{"formula": "Ni2TiAl (L2_1, Fm-3m, Z = 4)", "source": "measured", "unit cell volume [Å³]": 201.7}
{"formula": "Zr3PbC2 (P63/mmc, Z = 2, polycrystal, Rietveld refinement)", "source": "measured", "unit cell volume [Å³]": 197.6}
{"formula": "CoSi (FeSi type (B20), P213, Z = 4, X-ray diffraction)", "source": "measured", "unit cell volume [Å³]": 87.94}
{"formula": "EuRhGe3 (tetragonal BaNiSn3-type, I4mm, 10 atoms per cell, powder XRD)", "source": "measured", "unit cell volume [Å³]": 195.5}
{"formula": "SiO2 (β-cristobalite, Fd-3m, Z = 8, 814 K, X-ray diffraction)", "source": "measured", "unit cell volume [Å³]": 364.5}
{"formula": "ZrW2O8 (cubic, P213, Z = 4)", "source": "measured", "unit cell volume [Å³]": 768.3}
{"formula": "V3Ir (A15, Pm-3n, 8 atoms per cell)", "source": "measured", "unit cell volume [Å³]": 109.7}
{"formula": "ThSi2 (α, ThSi2 type, I41/amd, 12 atoms per cell)", "source": "measured", "unit cell volume [Å³]": 244.2}
{"formula": "Nd (α (hcp), P63/mmc, 4 atoms per cell)", "source": "measured", "unit cell volume [Å³]": 136.7}
{"formula": "RuSi (FeSi type (B20), P213, Z = 4)", "source": "measured", "unit cell volume [Å³]": 105.8}
{"formula": "YbFe2O4 (R-3m, hexagonal axes, 21 atoms per cell, 298 K, powder x-ray diffraction)", "source": "measured", "unit cell volume [Å³]": 258.3}
{"formula": "LaMn2Ge2 (ThCr2Si2 type, I4/mmm, Z = 2, powder, X-ray diffraction)", "source": "measured", "unit cell volume [Å³]": 193.6}
{"formula": "Cu4P4H4NClO12F4 (P4/nmm, Z = 2, 120 K, diffraction)", "source": "measured", "unit cell volume [Å³]": 716}
{"formula": "Ba4Fe3S6F4 (Pnma, Z = 4, 293 K, diffraction)", "source": "measured", "unit cell volume [Å³]": 1438}
{"formula": "NbC (NaCl type, Fm-3m, 8 atoms per cell, 293 K)", "source": "measured", "unit cell volume [Å³]": 89.26}
{"formula": "La3Ga5SnO14 (P321, 23 atoms per cell, structure refinement)", "source": "measured", "unit cell volume [Å³]": 303.4}
{"formula": "PdTe (NiAs type, P63/mmc, Z = 2, 298 K)", "source": "measured", "unit cell volume [Å³]": 84.68}
{"formula": "Pr2Fe14B (P42/mnm, Z = 4, diffraction)", "source": "measured", "unit cell volume [Å³]": 940.9}
{"formula": "ZnIn2S4 (R3m, hexagonal axes, 21 atoms per cell, triply primitive hexagonal cell)", "source": "measured", "unit cell volume [Å³]": 475.7}
{"formula": "KH2C2SO4F3 (P21/c, Z = 4, 130 K, diffraction)", "source": "measured", "unit cell volume [Å³]": 726.2}
{"formula": "CuInSe2 (chalcopyrite, I-42d, Z = 4)", "source": "measured", "unit cell volume [Å³]": 386.6}
{"formula": "Pr3CoGe2 (Pnma, 24 atoms per cell, polycrystal, 2 K, neutron powder diffraction)", "source": "measured", "unit cell volume [Å³]": 576.6}
{"formula": "Co3O4 (spinel, Fd-3m, 56 atoms per cell, 301 K)", "source": "measured", "unit cell volume [Å³]": 527.9}
{"formula": "PH6C5NO3 (Pna21, 64 atoms per cell, 295 K, diffraction)", "source": "measured", "unit cell volume [Å³]": 644.7}
{"formula": "FeTeBr7 (P1, 18 atoms per cell, diffraction)", "source": "measured", "unit cell volume [Å³]": 601.5}
{"formula": "GdAl (CsCl type, Pm-3m, 2 atoms per cell, X-ray diffraction)", "source": "measured", "unit cell volume [Å³]": 51.51}
{"formula": "FeMn2O4 (cubic spinel, Fd-3m, Z = 8, 298 K)", "source": "measured", "unit cell volume [Å³]": 612}
{"formula": "Y2Ir2O7 (Fd-3m, 88 atoms per cell, polycrystal, 295 K)", "source": "measured", "unit cell volume [Å³]": 1054}
{"formula": "C6H16O3N2Cl2 (P21, 58 atoms per cell, 100 K, diffraction)", "source": "measured", "unit cell volume [Å³]": 571.5}
{"formula": "Ga10GePb3O20 (C2/m, 68 atoms per cell, diffraction)", "source": "measured", "unit cell volume [Å³]": 880.8}
{"formula": "Gd2Ti2O7 (cubic pyrochlore, Fd-3m, Z = 8, powder X-ray diffraction)", "source": "measured", "unit cell volume [Å³]": 1056}
{"formula": "InSb (F-43m, Z = 4, 298 K)", "source": "measured", "unit cell volume [Å³]": 272}